DFT results

According to r2SCAN+U, Zn2NiTeO6 (C2/c, No. 15) has a site-projected magnetic moment of Ni of 1.67 μ_B.
According to r²SCAN, ordered ZrTiGe0.5Si0.5 (P4mm, No. 99) has a site-projected magnetic moment of Ti of 0.68 μ_B.
At the r²SCAN level, UPuFeIr (F-43m, No. 216) shows a site-projected magnetic moment of U of 1.15 μ_B, a site-projected magnetic moment of Pu of 4.62 μ_B, a site-projected magnetic moment of Fe of -2.91 μ_B and a site-projected magnetic moment of Ir of -0.32 μ_B.
According to r²SCAN, orthorhombic MnFeP has a site-projected magnetic moment of Mn of 3.33 μ_B, a site-projected magnetic moment of Fe of 0.77 μ_B and a site-projected magnetic moment of P of -0.07 μ_B. As measured, it has an ordered moment of 2.6 μB (for Mn) and an ordered moment of 0.5 μB (for Fe).
At the r²SCAN level, Ce2Al3Ge4 (Cmce, No. 64) shows a site-projected magnetic moment of Ce of 1.00 μ_B.
According to r²SCAN, ScHfZnIn (P4mm, No. 99) has a site-projected magnetic moment of Sc of 0.22 μ_B and a site-projected magnetic moment of Hf of -0.04 μ_B.
At the r2SCAN+rVV10 level, RaUS3 (Pnma, No. 62) shows a site-projected magnetic moment of U of 1.87 μ_B.
At the r2SCAN+U level, Ce3(BO3)2Cl3 (P6_3/m, No. 176) shows a site-projected magnetic moment of Ce of 0.95 μ_B.
At the r²SCAN level, NaCr2AmO8 (I-4m2) shows a site-projected magnetic moment of Am of 5.38 μ_B.
At the r²SCAN level, ScZrAl2 (Pmma, No. 51) shows a site-projected magnetic moment of Sc of 0.21 μ_B.
At the r²SCAN level, GdAlCO (R-3m, No. 166) shows a site-projected magnetic moment of C of -0.04 μ_B.
At the r²SCAN level, Fe6Ga2C (P4/mmm) shows a site-projected magnetic moment of Ga of -0.04 μ_B and a site-projected magnetic moment of C of -0.04 μ_B.